DFT results

Q: What does WC give for PdMgSrGe₂ (space group #119)?
A: The volume is 20.7 A^3/atom.

Q: What does r²SCAN with HSE06 band edges give for potassium incorporated on the barium sublattice (KBa) in WSrBa₂O₆ (space group #12) (defect formation energy minimized over growth conditions)?
A: The formation energy E_f of the defect with charge 0 for a Fermi level at the top of the valence band is 0.99 eV and the formation energy E_f of the defect with charge -1 for a Fermi level at the top of the valence band is 2.08 eV.

Q: What does r²SCAN give for GaZnMg₆ (space group #38)?
A: The hyperbolic bandwidth is 0.00 eV and the mean imaginary part of the interband dielectric function from 800 to 2500 nm is 85.

Task: estimate the r²SCAN result for La2MoO6 (space group P21/c).
Answer: theoretical minimum direct band gap 2.87 eV
When La2MoO6 (I-42m) is measured, the band gap is 3.65 eV (powder, absorption edge from reflection spectrum).